First-principles data

Q: What does r2SCAN + spin-orbit coupling give for electron transport in BaMg2Ti2O7 in Imm2, no. 44?
A: The Seebeck coefficient at 900 K (doping 1e+18 per cm³) is -783 μV/K, the Seebeck coefficient at 900 K (doping 1e+19 per cm³) is -584 μV/K, the Seebeck coefficient at 900 K (doping 1e+20 per cm³) is -386 μV/K and the Seebeck coefficient at 900 K (doping 1e+21 per cm³) is -187 μV/K.

Task: estimate the r2SCAN result for CuHfVO5 in Cmc21.
Answer: largest atomic moment 0.73 μB, magnetisation 0.00 T and lead of parallel spins over the best other order -9 meV per magnetic atom

Task: estimate the r2SCAN + spin-orbit coupling result for CrTiSbO6 in P42nm.
Answer: magnetic anisotropy energy -0.039 meV per magnetic atom

Task: estimate the bond-order (force field) result for wurtzite CdTe in P63mc (+1.5% shear strain between [11-20] and [1-100]) (remark: without LO-TO splitting).
Answer: highest zone-center phonon frequency 185 cm-1
Measurements on unstrained CdTe (F-43m) find a highest zone-centre phonon of 141 cm⁻¹ (Raman scattering).

Q: What does r2SCAN give for Y2AuZn3Ga4 in P-4m2, no. 115?
A: The mean Bader basin volume (Y) is 16.7 Å³, the mean Bader basin volume (Au) is 24.2 Å³, the mean Bader basin volume (Zn) is 16.9 Å³ and the mean Bader basin volume (Ga) is 18.6 Å³.

Q: What does r2SCAN with HSE06 band edges give for Ba vacancy in Ba2ZnN2 in I4/mmm (remark: further charges may be stable)?
A: The emission width at 300 K (hole capture at charge +1) is 0.41 eV.

Task: estimate the HSEsol result for Mg2ZnAl in P6_3/mmc, no. 194 (remark: doubtful).
Answer: density of states within about 0.2 eV of the Fermi level 0.265 states/eV per atom

Q: What does rSCAN give for CdInGaSiAs4 in I-4, no. 82 (remark: doubtful: it includes the strain energy of another functional's geometry)?
A: The formation energy is -0.3 eV/atom.